First-principles data

Compound	Space group	Case	expt.	Functional	Remark	Result
monoclinic C13H13FO4	P21	-	-	HSE06 hybrid DFT	-	computed minimum direct band gap 5.63 eV; computed E_g^SOC 5.62 eV
monoclinic Ba1 F10 Ti2	C2/c	yttrium-for-barium substitution	-	r²SCAN with HSE06 band edges	further charges may be stable	zero-phonon line for hole capture in charge state 0 4.44 eV; d_FC (hole capture, initial charge state 0) 1.30 eV; average phonon energy ⟨ħω⟩ for hole trapping at a defect of charge 0 66 meV; lower-bound estimate of the Huang–Rhys parameter S for hole trapping in charge state 0 19.7; classical barrier for nonradiative hole capture in charge state 0 1.89 eV; emission peak energy for radiative hole capture in charge state 0 3.14 eV
trigonal selenium	P3121	under biaxial strain of -2% in the (10-10) plane	unstrained Se (P3221): volume = 27.10 Å³/atom (diffraction)	r²SCAN+D3(BJ)	-	mean atomic volume 26.9 Å³ per atom
In4Ge2O8(OH)F3	Pc	-	-	r2SCAN meta-GGA	-	mass density 5.63 g/cc; energy relative to the most stable decomposition products 10 meV per atom; E_coh per atom 4.51 eV atom⁻¹
Cs2PbCoBr6	C2/m	-	-	HSE06 hybrid DFT	-	computed electronic band gap 3.27 eV
tetragonal Cr1 Pd1 Rh2	P4/mmm	-	-	r2SCAN meta-GGA	-	closest Cr–Rh contact distance 2.61 Å; smallest palladium–palladium separation d_min 2.70 Å
RuPdGa2	Fm-3m	neutral Ga-on-Pd antisite, 32-atom cell	-	GGA-PBEsol	-	N(E) within ~0.4 eV of E_F 0.495 states/eV per atom
Ti3O3N2	Cmcm	-	-	r2SCAN meta-GGA	-	titanium 3d occupation number per atom 2.0; VBM-referenced center of mass of the occupied Ti 3d partial DOS -3.53 eV; oxygen 2p occupation number per atom 4.9; VBM-referenced center of mass of the occupied O 2p partial DOS -3.58 eV; nitrogen 2p occupation number per atom 4.1; VBM-referenced center of mass of the occupied N 2p partial DOS -2.30 eV
hexagonal Ag1 Cu1 Ga2 O4	P-6m2	calculated at 300 K	-	r2SCAN meta-GGA	-	50% thermal conductivity accumulation frequency at 100 nm grain size 119 cm⁻¹; 90% thermal conductivity accumulation frequency at 100 nm grain size 260 cm⁻¹
WC(10-10)/LaMg3(110) interface	-	-	-	r²SCAN+rVV10	-	W_sep 3.20 J/m^2; closest atomic contact across the interface 2.16 Å; contact potential difference V_CPD 1.72 eV
RbZnSn3	Cmcm	-	-	r2SCAN meta-GGA	-	net spin moment 0.00 μB/atom
stannite copper zinc silicon sulfide	I-42m	-	-	r2SCAN meta-GGA	-	high-frequency edge of the phonon DOS 530 cm⁻¹; maximum longitudinal phonon frequency at the Gamma point 528 cm⁻¹; mean vibrational frequency 239 cm⁻¹; Debye characteristic temperature from the first moment of the phonon spectrum 458 K; max. phononic bandgap width 93 cm⁻¹; ZPE 44.4 meV per atom
orthorhombic Ag1 Au1 Y2	Amm2	-	-	r2SCAN meta-GGA	without LO-TO splitting	ω_max(Γ) 155 cm⁻¹
tetragonal Ba2 Mg1 Sn3 Zn4	P-4m2	-	-	r2SCAN meta-GGA	-	mean atomic volume 25.2 Å³ per atom
triclinic Co2 Mn1 O24 P6 Ti3	P1	-	-	r²SCAN+U	-	effective mass of electrons at an angle of 2° to [111] 19 m_e
rhombohedral ordered ScHf0.5Zr0.5	R3m	-	-	r2SCAN meta-GGA	-	hyperbolic bandwidth 0.00 eV; mean imaginary part of the interband dielectric function from 800 to 2500 nm 41
orthorhombic Ir1 La2	Pnma	-	-	r2SCAN meta-GGA	-	DOS at the Fermi level 0.72 per eV per atom
tetragonal Ga5 Mg1 Ru1	P4/mmm	-	-	r2SCAN meta-GGA	-	unscreened Drude ħω_p 4.71 eV; lowest bare plasma energy over all polarisations 4.58 eV; lowest volume plasmon energy E_p 14.81 eV; Q_LSP (−ε′/ε″) at 633 nm 0.07; solar absorptance at zero transmittance 38 %; visible transmittance T_vis at a film thickness of 10 nm 17 %
orthorhombic As3 Pd1 Sr2	Fmmm	-	-	r²SCAN+rVV10	-	Re ε_r at 633 nm wavelength 9.6; imaginary part of the dielectric function at 633 nm 11
monoclinic C8H7KO2S	P21/c	-	-	r²SCAN+rVV10	-	shear modulus of elasticity 7.2 GPa; E-modulus 18.5 GPa; ν 0.29; mass density 1.63 g/cc; hydrostatic bulk modulus 14.6 GPa; universal elastic anisotropy index 1.5
BaSrGe3	Cmcm	-	-	r2SCAN meta-GGA	-	main component V_zz of the EFG tensor at Ba 2.52 ×10²¹ V/m²; (V_xx − V_yy)/V_zz at the Ba site 0.91; magnitude of e²qQ/h at the Ba site 14.4 MHz; highest Ba NQR frequency 8.11 MHz; main component V_zz of the EFG tensor at Sr 1.66 ×10²¹ V/m²; (V_xx − V_yy)/V_zz at the Sr site 0.07
rhombohedral Ag2 Al1 Ga4	R-3m	-	-	r2SCAN meta-GGA	-	main component V_zz of the EFG tensor at Ag -1.27 ×10²¹ V/m²; (V_xx − V_yy)/V_zz at the Ag site 0.00; main component V_zz of the EFG tensor at Al -1.82 ×10²¹ V/m²; (V_xx − V_yy)/V_zz at the Al site 0.00; magnitude of e²qQ/h at the Al site 6.47 MHz; highest Al NQR frequency 1.94 MHz
monoclinic F5 Pb1 Ru1	C2/c	-	-	r2SCAN meta-GGA	-	computed electronic band gap 0.82 eV
Hf4SnSiC2	P-6m2	-	-	r2SCAN meta-GGA	-	average QTAIM charge of Hf 1.68 e; average QTAIM charge of Sn -0.98 e; average QTAIM charge of Si -1.25 e; average QTAIM charge of C -2.24 e
rock salt aluminum nitride	-	-	bulk modulus = 221 GPa (rocksalt); AlN (P63mc): shear modulus = 137 GPa (ceramic, 298 K, hot-pressed), density = 3.3 g/cm³ (ceramic, AlN > 97%); AlN (hexagonal, P63mc): Young's modulus = 310 GPa, Poisson's ratio = 0.25 (ceramic)	r2SCAN meta-GGA	-	shear modulus of elasticity 240 GPa; E-modulus 558 GPa; ν 0.16; mass density 4.14 g/cc; hydrostatic bulk modulus 276 GPa; universal elastic anisotropy index 0.94
YSiBO5	P3121	-	-	r2SCAN meta-GGA	-	main component V_zz of the EFG tensor at Y -15.9 ×10²¹ V/m²; (V_xx − V_yy)/V_zz at the Y site 0.35; main component V_zz of the EFG tensor at Si -4.00 ×10²¹ V/m²; (V_xx − V_yy)/V_zz at the Si site 0.90; main component V_zz of the EFG tensor at B 0.69 ×10²¹ V/m²; (V_xx − V_yy)/V_zz at the B site 0.64
orthorhombic Co2 Ir2 Rh1	Cmmm	-	-	r2SCAN meta-GGA	-	unscreened plasma frequency 4.51 eV; root mean square (RMS) electron velocity on the Fermi surface 3.15 ×10⁵ m/s; λ × ρ_0 8.73 ×10⁻¹⁶ Ω m²; ω_p,min 2.56 eV; ω_p,max 5.82 eV; ρ_0λ along the best axis 5.92 ×10⁻¹⁶ Ω m²
BaZnSnS4	Fdd2	Sb on Sn's site, site 16b at 0.11 0.38 0.75, in the growth that favours it most	-	r²SCAN+rVV10 with HSE06 band edges	-	formation energy for E_F in the middle of the band gap 0.84 eV
orthorhombic Ge1 Pt1 Se1	Pca21	fluorine-for-selenium substitution	-	HSE06 hybrid DFT	further charges may be stable	transition level ε(0/+) measured from the VBM 0.85 eV; transition level ε(0/+) measured down from the CBM 0.00 eV
Co4PdSe8	F-43m	-	-	r2SCAN meta-GGA	-	color coordinate L* 73; CIELAB a* -2; CIELAB b* 2; CIE 1976 a,b chroma 3
PdAs2O6	P-31m	-	-	PBEsol+U	without LO-TO splitting	ω_max(Γ) 723 cm⁻¹
Mg2HgCdS4	I-42m	-	-	r2SCAN meta-GGA	-	Mg c-axis RMS displacement at 298 K 0.119 Å; rms displacement of Mg perpendicular to c at 298 K 0.118 Å; Hg c-axis RMS displacement at 298 K 0.151 Å; rms displacement of Hg perpendicular to c at 298 K 0.149 Å; Cd c-axis RMS displacement at 298 K 0.129 Å; rms displacement of Cd perpendicular to c at 298 K 0.128 Å